First-principles data

Au2In2Bi (P6_3/mmc) by r2SCAN meta-GGA => D_calc 11.21 g/cc, energy relative to competing phases 14 meV atom⁻¹, E_coh 2.98 eV per atom, DOS at the Fermi level 0.35 per eV per atom
LaOs3Si2 (P6/mmm) by r2SCAN meta-GGA => highest Γ-point phonon frequency without LO–TO splitting 477 cm^-1, min. optical phonon freq. 42 cm^-1, ν(La) for oscillation in unison with its own images 85 cm^-1
yttrium hypocarbide electride by PW91 => density of states N(E) averaged over approximately E_F ± 0.2 eV 0.929 states/eV per atom, average Fermi velocity 2.160 10⁵ m/s
LiSmMnO4 (I4mm) by r2SCAN meta-GGA (remark: 4f levels left out) => calculated E_g 1.46 eV
IrTe2 (P-3m1) by PBE, from the Fermi surface => ⟨ω_p⟩ 4.69 eV [experimental value: plasma energy = 4.84 eV (single crystal, in the basal plane, 300 K, reflectance)]
SrLaAlO4 (lanthanum strontium aluminate) (Cmcm) by r2SCAN meta-GGA => D_calc 5.94 g/cc, E_coh 6.40 eV per atom [experimental value: SrLaAlO4 (tetragonal, I4/mmm): density = 5.93 g/cm³]
NaLi2AlF6 (R3) by r2SCAN meta-GGA => D_calc 2.93 g/cc, energy relative to competing phases 26 meV atom⁻¹, E_coh 4.74 eV per atom
Ti3CdC (Pm-3m) by r2SCAN meta-GGA (remark: without LO-TO splitting) => maximum zone-center phonon frequency (no LO-TO splitting) 655 cm^-1